[DFT-r2SCAN] ReY₃B₇ [Cmcm, no. 63]: bulk modulus = 175 GPa
[r²SCAN+U] V₄Zn₂O₉ [P1̄, no. 2]: bulk modulus = 203 GPa
[r²SCAN+U] α-MnMoO4-type CrVO4 [C2/m]: bulk modulus = 163 GPa [expt.: CrVO4 (orthorhombic CrVO4-type (phase III), Cmcm): bulk modulus = 63 GPa (300 K, high-pressure powder XRD)]
[r²SCAN+rVV10] Bi₂InNaCs₂ [Ibam, no. 72]: bulk modulus = 17 GPa
[PET-OMat-S (machine-learned potential)] SnIn₂ZnP₄ [I4̄2m, no. 121]: bulk modulus = 61 GPa
[r²SCAN+rVV10] H5IO6 [P21/c]: bulk modulus = 27 GPa
[DFT-r2SCAN] CrAl₃Mg₂S₈ [R3̄m, no. 166]: bulk modulus = 88 GPa
[DFT-r2SCAN] ScNi2 [Fd-3m]: bulk modulus = 156 GPa